Computed values

A (100)-oriented surface of antiperovskite Sm₃TlC (terminated by SmTl over Sm₂C) was studied in DFT (r2SCAN), where its work function φ equals 3.0 eV.

Within DFT (r2SCAN), Au₂Bi deposited on 4H-SiC(0001) is found to have an interface energy of 1.06 J m⁻².

BaLa2CoS5 (space group I4/mcm) (at 300 K) was studied in DFT (r2SCAN), where its median MFP of heat-carrying phonons equals 18 nm, its median velocity of the phonons responsible for heat conduction equals 2.4 km s⁻¹ and its median τ_ph (heat carriers) equals 7.1 ps.

Within r2SCAN+U, Fe2F7 (space group R-3) is found to have a net spin moment of 0.1 μB/atom.

low-barium disilicate was studied in DFT (r2SCAN), where its dE_g/dT due to thermal expansion at 300 K equals -0.18 meV/K, its lattice expansion contribution to the zero-point renormalization of the band gap equals -32 meV and its thermal expansion (TE) correction to the static-lattice bandgap at 300 K equals -70 meV.

Within DFT (r2SCAN), Sr₂AsN₂ (space group C2/m) is found to have a ⟨V_Bader⟩(Sr) of 19.8 Å^3, a ⟨V_Bader⟩(As) of 44.0 Å^3 and a ⟨V_Bader⟩(N) of 16.2 Å^3.

Cd(0001) in contact with HfGeO₄(001) was studied in r2SCAN+rVV10, where its separation between the metal and substrate slabs equals 2.81 Å.

thallium(I) telluride (space group C2/c) was studied in r2SCAN+rVV10, where its per-atom electron population of the occupied Tl(6s) states equals 1.8, its centre of gravity of the occupied Tl 6s states with respect to the top of the valence band equals -5.25 eV, its per-atom electron population of the occupied Tl(6p) states equals 1.2, its per-atom electron population of the occupied Te(5s) states equals 1.7, its centre of gravity of the occupied Te 5s states with respect to the top of the valence band equals -10.64 eV and its per-atom electron population of the occupied Te(5p) states equals 4.3.

MgTiF₅ (space group C2/c) was studied in r2SCAN+U shifted to the HSE06 gap, where its RI at 589 nm (3° from the c axis) equals 1.45, its n (E ∥ b, λ = 589 nm) equals 1.48 and its refractive index at 589 nm nearly normal to the bc plane equals 1.50.

Within r2SCAN with spin–orbit coupling, holes in CaZn(CO3)2 (space group R-3) is found to have a peak relaxation-time-normalized power factor at 300 K of 24 ×10¹⁰ W/(m K² s), a peak relaxation-time-normalized power factor at 600 K of 38 ×10¹⁰ W/(m K² s) and a peak relaxation-time-normalized power factor at 900 K of 44 ×10¹⁰ W/(m K² s).

Mg₈Ir₂Au (space group C2/m) was studied in DFT (r2SCAN), where its Re(ε) at 633 nm equals -6.5 and its imaginary permittivity ε″ at 633 nm equals 17.

FeAsO4 (space group Imma) was studied in hybrid DFT (HSE06), where its computed smallest direct band-gap energy E_g,dir equals 3.61 eV.

Within DFT (r2SCAN), La2Rh2AsPO2 (space group P4mm) is found to have a L* value of 68, a CIELAB red-green coordinate a* of -3, a b* coordinate in CIELAB colour space of 3 and a C*_ab of 5.

Within r2SCAN+rVV10 with HSE06 band edges, a substitutional N impurity at the S site in ordered CdSe₀.₂₅S₀.₇₅ (space group R3m) (3a site at x = 0, y = 0, z = 0.06, growth conditions giving the lowest defect formation energy) (remark: further charges may be stable) is found to have a formation energy in the +3 charge state with the Fermi level at the valence band maximum of 3.74 eV, a formation energy in the +2 charge state with the Fermi level at the valence band maximum of 3.51 eV, a formation energy in the +1 charge state with the Fermi level at the valence band maximum of 3.78 eV, a formation energy in the 0 charge state with the Fermi level at the valence band maximum of 3.43 eV and a formation energy in the -1 charge state with the Fermi level at the valence band maximum of 3.73 eV.

kojonenite (Pd₇SnTe₂) was studied in DFT (r2SCAN), where its intraband plasma frequency equals 4.30 eV, its root mean square (RMS) electron velocity on the Fermi surface equals 5.35 ×10⁵ m/s, its electrical resistivity times electron MFP equals 14.9 ×10⁻¹⁶ Ω m², its smallest intraband plasma frequency equals 3.54 eV, its maximum plasma energy ħω_p equals 4.63 eV and its resistivity–mean free path product along the best axis equals 12.4 ×10⁻¹⁶ Ω m².

Sc₃MnC₄ (space group Immm) was studied in DFT (r2SCAN), where its ΔH_f equals -0.6 eV/atom.

As measured, unstrained Hg7O3Cl2 (Pbcm) has a volume of 22.02 Å³/atom (diffraction). Hg7O3Cl2 (space group Pbcm) (-2% biaxial strain in the (001) plane) was studied in hybrid DFT (HSE06), where its atomic volume equals 24 Å³/atom.

W₃Sn₂ (space group P2₁/m) was studied in DFT (r2SCAN), where its mass density equals 12.59 g/cm³, its formation energy ΔE_cp relative to the most competing phases equals 97 meV atom⁻¹, its cohesive energy (E_coh) equals 5.99 eV/atom and its DOS at E_F equals 0.43 per eV per atom.

Within r2SCAN with spin–orbit coupling, CuSnSbSe3 (space group P21/m) (remark: The undoped crystal's own electrons and holes change the coefficient by 10 μV/K or more up to 10¹⁹ per cm³ at 600 K and up to 10²⁰ at 900 K, and the second set's often at heavier doping and lower temperature too. Those values, of which some even have their sign reversed, hang on the gap, and on giving electrons and holes the same relaxation time. r2SCAN usually makes a gap too narrow. HSE06 gives these bands a gap of 0.66 eV) is found to have an undoped electrical conductivity over relaxation time along the best-conducting direction at 300 K of 0.0023 ×10¹⁸ per Ω m s, an undoped electrical conductivity over relaxation time along the best-conducting direction at 600 K of 0.42 ×10¹⁸ per Ω m s, an undoped electrical conductivity over relaxation time along the best-conducting direction at 900 K of 2.8 ×10¹⁸ per Ω m s, a relaxation-time-normalized conductivity at 300 K (undoped, second-highest principal value) of 0.0018 ×10¹⁸ per Ω m s, a relaxation-time-normalized conductivity at 600 K (undoped, second-highest principal value) of 0.30 ×10¹⁸ per Ω m s and a relaxation-time-normalized conductivity at 900 K (undoped, second-highest principal value) of 2.0 ×10¹⁸ per Ω m s.

Within DFT (r2SCAN), PtCu₂Ag (space group Cmmm) is found to have a ΔH_f of -0.1 eV/atom.

Ca5As3F (space group I4/mcm) was studied in DFT (r2SCAN), where its minimum Ca–F interatomic distance equals 2.29 Å and its minimum Ca–As interatomic distance equals 2.85 Å.

Ti5Nb5V2 (space group C2/m) was studied in DFT (r2SCAN), where its ΔH_f equals 0.0 eV/atom.

Within DFT (PBEsol), a neutral interstitial B atom in YPd₆Cu₆ (space group C2/m) (26-atom supercell, referenced to the pure elements) is found to have an E_form of 0.4 eV.

C₁₃H₁₁IN₂O₄S (space group P-1) was studied in r2SCAN+rVV10, where its energy above the convex hull equals 372 meV atom⁻¹, its cohesive energy (E_coh) equals 4.86 eV/atom, its mass density equals 2.01 g/cm³ and its DFT+SOC formation energy equals -0.123 eV/atom.

Within Boltzmann equation in PET-MAD, on a structure that the potential relaxed and DFT didn't, Na₂MgNbS₂F₃ (space group P-6m2) (temperature: 300) is found to have a direction-averaged lattice thermal conductivity at 300 K from the phonon BTE with a machine-learning interatomic potential of 6.09 W/(m·K), a BTE-calculated κ_latt in the direction of easiest heat flow at 300 K (ML interatomic potential) of 7.73 W/(m·K), a phonon thermal conductivity κ_ph in the direction where it is lowest, from the Boltzmann equation with an ML potential at 300 K of 2.81 W/(m·K), a MLIP-based Boltzmann-transport lattice thermal conductivity anisotropy (highest/lowest direction) at 300 K of 2.75, a directionally averaged lattice thermal conductivity κ_L of the isotopically pure crystal at 300 K from the phonon BTE with an ML potential of 6.11 W/(m·K) and a MLIP-BTE average phonon linewidth normalized by frequency at 300 K of 2.16 %.

Ni₄Au₂Sn₇ (space group C2/m) was studied in DFT (r2SCAN), where its unscreened free-carrier plasma energy ħω_p equals 4.83 eV, its smallest principal Drude plasma energy ħω_p equals 3.22 eV, its lowest plasmon energy equals 14.22 eV, its plasmonic figure of merit −ε′/ε″ at 633 nm equals 0.11, its solar-weighted absorptance of an optically thick sample equals 36 % and its fraction of daylight transmitted by a 10-nm-thick film equals 19 %.

Within hybrid DFT (HSE06), a (102)-oriented surface of ammonium tetrafluoroaluminate (space group P4₂/mbc) (terminated by half a plane of F over HF₂, half a plane of F and 3 H, from the bulk band edges) is found to have a surface ionization energy of 10.4 eV.

Within DFT (r2SCAN), K2LiAlCl6 (space group Fm-3m) is found to have an energy above the convex hull of 36 meV atom⁻¹, a cohesive energy (E_coh) of 3.51 eV/atom and a mass density of 2.33 g/cm³.

parakeldyshite (Na₂ZrSi₂O₇) was studied in hybrid DFT (HSE06), where its computed band gap E_g equals 6.5 eV.

Sr₂MgAg₃Ge₄ (space group P-4m2) was studied in DFT (r2SCAN), where its principal component of the electric field gradient at the strontium site equals 3.09 ×10²¹ V/m², its quadrupole asymmetry parameter for strontium equals 0.08, its absolute value of the nuclear quadrupole coupling constant of strontium equals 22.8 MHz, its maximum strontium nuclear quadrupole resonance (NQR) frequency equals 3.79 MHz, its principal component of the electric field gradient at the magnesium site equals -0.44 ×10²¹ V/m² and its quadrupole asymmetry parameter for magnesium equals 0.00.

ScIn5B2N8 (space group P3m1) was studied in LAK, where its electron band mass equals 0.12 mₑ.

Within DFT (PBEsol), Ba₄N₂BrI (space group R-3m) is found to have a harmonic mean of the directional hole effective masses of 1.357 mₑ, an arithmetic mean of the Voigt and Reuss shear moduli of 18.25 GPa, a Hill-averaged Young's modulus of 47.78 GPa, a single-crystal elastic constant C11 of 62.83 GPa and a single-crystal elastic constant C12 of 29.40 GPa.